First-principles data

Ag4In3Sn2 (C2/m) by r2SCAN meta-GGA → single-crystal elastic constant C44 12.1 GPa, single-crystal elastic constant C55 20.1 GPa, single-crystal elastic constant C66 7.2 GPa, single-crystal elastic constant C15 -1.1 GPa, single-crystal elastic constant C25 14.3 GPa, single-crystal elastic constant C35 8.9 GPa
Bi2K4O5 (P-1, triclinic) by r2SCAN meta-GGA → E_form -1.51 eV/atom
PdGeSeS2 (C2/m), Ni on Pd's site, in the growth that favours it most by r²SCAN+rVV10 with HSE06 band edges → energy of formation for net charge +1 with the electron chemical potential at the VBM 0.18 eV, energy of formation for net charge 0 with the electron chemical potential at the VBM 0.34 eV
IrGe4 (Ccce) by r2SCAN meta-GGA → σ_abs/V for a small spherical nanoparticle in water at λ = 400–700 nm 9.5 μm²/μm³, σ_abs/V for a small spherical nanoparticle in water at λ = 700–1350 nm 4.1 μm²/μm³
Ni2PdPtFe6 (P4mm, tetragonal) by MACE-MPA-0 (machine-learned potential) (remark: without LO-TO splitting) → highest phonon wavenumber at q = 0 (without LO–TO splitting) 234 cm⁻¹
Ti3SiO8 (I-42m, tetragonal) by r2SCAN meta-GGA → optical dielectric constant calculated with r2SCAN 6.47
AlHg2 (Cmmm, orthorhombic) by DFT-LDA (remark: without LO-TO splitting) → highest phonon wavenumber at q = 0 (without LO–TO splitting) 176 cm⁻¹
RbNiC2O6 (C2/c, monoclinic) by r²SCAN+U → mean Bader atomic volume of rubidium 24.3 Å^3, mean Bader atomic volume of nickel 8.7 Å^3, mean Bader atomic volume of carbon 3.0 Å^3, mean Bader atomic volume of oxygen 14.5 Å^3
Sn3Pd4YSr2 (P-4m2, tetragonal) by r2SCAN meta-GGA → (ρλ)_max (worst transport axis) 59.5 ×10⁻¹⁶ Ω m²
BiAlTe (Pnma, orthorhombic) by DFT (PBEsol) (remark: doubtful: it relaxed to a cell whose proportions differ from the given one's by over 8%) → onset energy of strong light absorption (abs. coeff. 10/μm) 1.409 eV, reflectance (589 nm) 49.70 %, 589 nm refractive index 5.091, absorption index k at 589 nm 1.841, 193 nm refractive index 0.909, absorption index k at 193 nm 2.178
Ru4La3Ge4 (I-43m, cubic) by r2SCAN meta-GGA → shear elastic modulus 43.9 GPa, Young modulus 118 GPa, lateral contraction ratio ν 0.35, ρ 8.20 g/cc, inverse volume compressibility 129 GPa, universal anisotropy index A^U 0.03
Pb3Li8 (R-3m, rhombohedral) by r²SCAN + spin-orbit coupling (remark: The undoped crystal's own electrons and holes change the coefficient by 10 μV/K or more up to 10²⁰ per cm³ at 300 K, up to 10²¹ at 600 K and up to 10²¹ at 900 K, and the second set's often at heavier doping and lower temperature too. Those values hang on the overlap, and on giving electrons and holes the same relaxation time. r2SCAN can close a real gap. HSE06 gives these bands no gap) → intrinsic conductivity normalised by the relaxation time τ at room temperature 290 ×10¹⁸ per Ω m s, intrinsic conductivity normalised by the relaxation time τ at 600 K 290 ×10¹⁸ per Ω m s, intrinsic conductivity normalised by the relaxation time τ at 900 K 290 ×10¹⁸ per Ω m s
TaLi7O6 (R3, rhombohedral), p-type conduction by r²SCAN + spin-orbit coupling → peak τ-scaled power factor σS²/τ at room temperature 6.8 ×10¹⁰ W/(m K² s), peak τ-scaled power factor σS²/τ at 600 K 17 ×10¹⁰ W/(m K² s), peak τ-scaled power factor σS²/τ at 900 K 20 ×10¹⁰ W/(m K² s)
indium tantalate (Pnc2, orthorhombic) by r2SCAN meta-GGA (remark: signs depend on the cell's orientation) → piezoelectric coefficient d15 7.6 pC/N, piezoelectric coefficient d24 27.1 pC/N, piezoelectric coefficient d31 -2.0 pC/N, piezoelectric coefficient d32 -0.7 pC/N, piezoelectric coefficient d33 6.4 pC/N
selenium (C2221, orthorhombic), conduction-band electrons by r²SCAN + spin-orbit coupling → peak τ-scaled power factor σS²/τ at room temperature 20 ×10¹⁰ W/(m K² s), peak τ-scaled power factor σS²/τ at 600 K 55 ×10¹⁰ W/(m K² s), peak τ-scaled power factor σS²/τ at 900 K 88 ×10¹⁰ W/(m K² s)
chromic sulfate (R-3, rhombohedral), (0001) slab, CrO3-terminated, with 3 O beneath by r²SCAN+U → position of filled surface states above the valence band edge 0.22 eV, tensile surface stress τ averaged over in-plane directions -0.1 N/m
AlCo3Mn2 (P-3m1, trigonal), (10-12) slab by r2SCAN meta-GGA → γ_surf 2.33 J/m^2
Sn3PdSr (I4mm, tetragonal) by r2SCAN meta-GGA → root-mean-square displacement of strontium along the c axis at 298 K 0.141 Å, root-mean-square displacement of strontium perpendicular to the c axis at 298 K 0.132 Å, root-mean-square displacement of palladium along the c axis at 298 K 0.111 Å, root-mean-square displacement of palladium perpendicular to the c axis at 298 K 0.111 Å, root-mean-square displacement of tin along the c axis at 298 K 0.115 Å, root-mean-square displacement of tin perpendicular to the c axis at 298 K 0.111 Å
NbTi2ZrN4 (P2/m, monoclinic) by r2SCAN meta-GGA → unscreened intraband plasma energy 6.93 eV, smallest principal Drude plasma energy ħω_p 6.45 eV, energy of the lowest-lying plasmon 15.31 eV, −ε1/ε2 at 633 nm 3.4, solar absorptance αs (opaque) 19 %, T_lum (film thickness 10 nm) 58 %
amorphous Al2SiO5, Y on Al's site, mean over sites by HSE06 hybrid DFT (remark: this method failed its lab check; a learned potential made the glass; HSE06 spreads holes too much in silica; the carrier often lies away from the defect) → acceptor ionization energy (0/-) 5.65 eV, acceptor level (0/-) below Ec 0.09 eV
hexagonal tantalum disilicide by r2SCAN meta-GGA → cell volume per atom 14.4 Å³ per atom [experiment: volume = 14.47 Å³/atom (diffraction)]
Ge2TeSe (Pmc21), holes by r²SCAN + spin-orbit coupling (remark: The undoped crystal's own electrons and holes change the coefficient by 10 μV/K or more up to 10¹⁹ per cm³ at 600 K and up to 10²⁰ at 900 K, and the second set's often at heavier doping and lower temperature too. Those values hang on the gap, and on giving electrons and holes the same relaxation time. r2SCAN usually makes a gap too narrow. HSE06 gives these bands a gap of 0.36 eV) → S (600 K, doping 1e+18 cm⁻³) 119 uV/K, S (600 K, doping 1e+19 cm⁻³) 325 uV/K, S (600 K, doping 1e+20 cm⁻³) 229 uV/K, S (600 K, doping 1e+21 cm⁻³) 85 uV/K
Al3Cu2NiZr3 (P-62m, hexagonal) by EAM (force field) → softest optical mode frequency at q = 0 (negative if unstable) 104.7 cm⁻¹
Rh4FeGe2 (I4/mmm, tetragonal) by r2SCAN meta-GGA → cell volume per atom 13.8 Å³ per atom